Computed values

Task: estimate the r2SCAN result for the cobalt rhodium arsenide CoRhAs2 (P21/m).
Answer: site-resolved magnetic moment (Co) 0.75 μB

Task: estimate the r2SCAN+U+rVV10 result for the bismuth cobalt tin oxide Bi2CoSnO6 (P21/c).
Answer: maximum local moment m_max 2.58 μB, saturation magnetic polarisation Js 0.00 T and energetic preference for ferromagnetism over the lowest-lying alternative ordering -10 meV per magnetic atom

Q: What does r2SCAN+U give for MnAl2TiO6 (R3)?
A: The shear modulus G is 105 GPa, the Young modulus is 270 GPa, the Poisson's ratio is 0.29, the calculated density is 4.40 g/cm^3, the hydrostatic bulk modulus is 210 GPa and the universal anisotropy factor AU is 0.32.

Task: estimate the PBEsol result for ZnSc2GeN4 (I-42m).
Answer: computed Eg (direct) 2.863 eV

Q: What does HSE06+D3(BJ) give for TiPt2S5Se (P3m1)?
A: The computed Eg (direct) is 0.903 eV.

Task: estimate the optB86b-vdW result for Cr3Si-type Mo3Sn.
Answer: electronic DOS in a window of about ±0.2 eV centered on the Fermi energy 0.576 states/eV per atom

Task: estimate the r2SCAN result for intermetallic Sc3Zr2 (C2/m).
Answer: C11 125 GPa, C12 31.1 GPa, C13 44.3 GPa, C22 149 GPa, C23 26.9 GPa and C33 126 GPa

Q: What does r2SCAN give for intermetallic FeCo14Ga (Cmmm)?
A: The shear modulus G is 101 GPa and the Young modulus is 258 GPa.

Task: estimate the r2SCAN result for gallogermanate iodide sodalite (Na4Ga3Ge3O12I).
Answer: O-site Vzz 10.4 ×10²¹ V/m², (Vxx − Vyy)/Vzz at the O site 0.48, magnitude of CQ(O) 6.43 MHz, highest ν_NQR(O) 1.85 MHz and I-site Vzz 0.00 ×10²¹ V/m²

Task: estimate the HSE06 result for CsTa3O6(SeO3)2 (P-3m1).
Answer: computed minimum vertical gap between the valence and conduction bands 4.18 eV, computed band gap with SOC 4.10 eV and computed direct gap Eg,dir with spin-orbit coupling included 4.10 eV

Task: estimate the r2SCAN+rVV10 result for AlSn2Se5F (P21/c).
Answer: calculated density 5.33 g/cm^3, ΔE vs. competing phases 51 meV per atom and cohesive energy per atom 3.79 eV atom⁻¹

Task: estimate the HSE06 + SOC result for an AlP0.0625As0.9375/Ga0.4375Al0.5625As heterostructure, (001) orientation, at the in-plane lattice constant of GaAs.
Answer: conduction band offset ΔEc (positive if lower in the first layer) 0.257 eV, valence band offset ΔEv (positive if lower in the second layer) -0.288 eV, computed Eg(first layer) 1.987 eV and computed Eg(second layer) 1.956 eV

Q: What does r2SCAN give for the calcium zirconium tin nitride Ca2ZrSnN4 (P2/m)?
A: The computed minimum vertical gap between the valence and conduction bands is 1.58 eV and the computed band gap with SOC is 1.46 eV.

Task: estimate the r2SCAN result for intermetallic MoNiPt2 (Pmmm).
Answer: small-sphere absorption in water over the 400–700 nm range 7.6 μm²/μm³ and small-sphere absorption in water over the 700–1350 nm range 2.9 μm²/μm³

Q: What does r2SCANh give for cubic VN (remark: in the listed cell's axes, as a mean over any domains of the calculated I4/mmm structure)?
A: The C11 is 649 GPa, the C12 is 83.1 GPa, the C13 is 83.1 GPa, the C33 is 649 GPa, the C44 is 133 GPa and the C66 is 133 GPa.
In the lab, VN (Fm-3m) shows a C11 of 533 GPa (film, line-focus acoustic microscopy) and a C44 of 133 GPa (film, line-focus acoustic microscopy). In the lab, VN (cubic, Fm-3m) shows a C12 of 121 GPa (epitaxial single-crystal film on MgO(001), 1.2 um thick, SAW velocity directional variation).

Task: estimate the r2SCAN+rVV10 result for CsAlP2S7 (C2).
Answer: electron eff. mass (17° off the (100) normal) 0.67 m_0, effective mass of electrons at an angle of 17° to the crystallographic c axis 2.8 m_0 and electron effective mass me* along the b direction 3.0 m_0

Task: estimate the r2SCAN result for an intermetallic Sc2Os(001) slab (Pnma).
Answer: electron work function 3.52 eV

Task: estimate the r2SCAN result for RbPtPb (C2/m).
Answer: Re εr at 633 nm wavelength -0.30 and imaginary permittivity ε″ at 633 nm 6.4

Task: estimate the r2SCAN+rVV10 result for cuprite Cu2O(111)/orthorhombic AlGaN2(010) [wurtzite (10-10)].
Answer: work of separation W_sep 2.25 J/m², minimum distance across the interface d_min 1.89 Å and dipole potential step across the interface 0.125 eV

Task: estimate the r2SCAN with HSE06 band edges result for Li_i in indium oxide In2O3 (Pbcn).
Answer: charge-state transition level (+1/0) referenced to the VBM 2.46 eV and charge-state transition level (+1/0) under the CBM 0.01 eV

Q: What does r2SCAN+rVV10 give for the potassium sodium rhodium chloride KNaRhCl6 (P312)?
A: The TN is 15 K, the mean-field critical temperature is 34 K, the asymptotic Curie temperature is -4.1 K, the magnon bandwidth is 21 meV, the largest spin-wave velocity is 9.2 km s⁻¹ and the lowest magnon velocity is 3.4 km s⁻¹.

Q: What does r2SCAN with HSE06 band edges give for Au/SiGe(100)?
A: The barrier height ΦBn is 0.85 eV and the barrier height ΦBp is 0.18 eV.

Task: estimate the r2SCAN result for the rubidium mercury ruthenium oxide RbHgRu2O8 (C2/m).
Answer: hull distance 83 meV per atom, cohesive energy per atom 3.97 eV atom⁻¹, calculated density 5.24 g/cm^3 and ΔHf (incl. SOC) -0.920 eV atom⁻¹

Task: estimate the r2SCAN result for the magnesium vanadium oxide Mg2V2O7 (C2/c) (remark: without LO-TO splitting).
Answer: highest phonon wavenumber at q = 0 (without LO–TO splitting) 996 cm-1

Q: What does r2SCAN give for the titanium aluminum silicide TiAlSi (Cmcm)?
A: The computed bandgap is 0.00 eV.

Q: What does EAM (force field) give for intermetallic TiAu5 (Cmmm) (at 20 GPa)?
A: The V/N is 15.6 Å^3/atom.

Task: estimate the HSE06 result for Al2Sn2Se3S (Fmm2).
Answer: computed bandgap 0.00 eV

Task: estimate the r2SCAN result for dilute O_N in Sc8C4N (R-3m) (remark: with a chemical potential of -4.0 eV for the replaced atom).
Answer: solution energy E_sol (elemental solute reference) -6.98 eV

Q: What does r2SCAN give for an intermetallic Fe3Ir(111) slab (Fm-3m) (top layer Fe, then Ir and, on the other side, top layer Fe, then Fe and Ir)?
A: The mean E_surf is 2.59 J/m² and the mean tensile surface stress τ (in-plane average) is -0.1 N/m.

Task: estimate the r2SCAN+rVV10 result for the (010) surface of GaAlTe3 (Cc) (ending in AlTe2 over Te).
Answer: Al surface-atom displacement along the outward normal, referenced to the slab center -0.50 Å

Task: estimate the HSE06 result for KPbVCl6 (P312).
Answer: maximum absolute site-projected moment within V spheres 1.76 μB

Task: estimate the r2SCAN result for KN5 (Pnma).
Answer: energy separation between the two highest valence bands 0.00 eV